A substitutional sodium impurity at the magnesium site in ordered Mg0.75Hg0.25S (P-43m) (1/12 substitution) was studied in r2SCAN, where its substitution energy equals 2.78 eV. Within HSE06 with r²SCAN's spin-orbit shift, WSTe on HfSeS (remark: unreliable, as it has next to no gap) is found to have a calculated lower sheet's gap of 1.41 eV and a calculated upper sheet's gap of 1.65 eV. NiZnGa4 (P4/mcc) was studied in r2SCAN, where its nearest neighbours (Ni–Ga) equals 2.48 Å and its nearest neighbours (Zn–Zn) equals 2.48 Å. Within r2SCAN, Y2Cu4AgGa3 (P-4m2) is found to have a unscreened plasma energy of free electrons of 5.22 eV, a least unscreened plasma energy over polarisations of 3.77 eV, a lowest plasmon of 13.23 eV, a plasmonic quality −ε1/ε2 at 633 nm of 1.7, a sunlight absorbed by an opaque piece of 28 % and a daylight through a 10 nm film of 50 %. Hf6ZnBi2 (P-62m) was studied in LDA, where its density of states within about 0.2 eV of the Fermi level equals 0.417 states/eV per atom. Within PET-MAD-S 1.6 (machine-learned potential), MgHf3C (Pm-3m) (remark: without LO-TO splitting) is found to have a top optical phonon of 533 cm-1. Within r2SCAN, MnPt4 (I4/m) is found to have a volume of 15.1 Å³/atom. Measurements on unstrained InTe (I4/mcm) find a band gap of 0.22 eV (polycrystal, optical absorption). InTe (C2/m) (with the lattice vectors of InSe) was studied in r²SCAN+rVV10, where its calculated band gap equals 0.79 eV.